DFT results

crystal	space group	case	functional	remark	highest Γ-point phonon frequency [cm-1]	observed
ZnInGaO4	R3m, no. 160	-	r2SCAN	without LO-TO splitting	648	-
Cd2SSe	I41/amd, no. 141	under biaxial strain of +1.5% in the (001) plane, other dimensions fixed	PBEsol	without LO-TO splitting	236	-
Ge8Se7S	P-1	-	r²SCAN+rVV10	without LO-TO splitting	286	-
ferroelectric orthorhombic HfO2	-	under biaxial strain of +2% in the (100) plane	PBEsol	without LO-TO splitting	700	unstrained HfO2 (P21/c): highest zone-centre phonon 773 cm⁻¹ (Raman scattering)
W2CrSi2C5	P3m1, no. 156	using the W2HfSi2C5 cell parameters	SevenNet-l3i5 (machine-learned potential)	without LO-TO splitting	896	-
Ta2CoAl3	R-3m, no. 166	-	EAM (force field)	doubtful: it relaxed to a cell whose proportions differ from the given one's by over 8%; without LO-TO splitting	453	-
KAgPo	P4/nmm, no. 129	-	PBEsol	without LO-TO splitting	121	-
RaAuSeF	P4/nmm, no. 129	-	PBEsol	without LO-TO splitting	245	-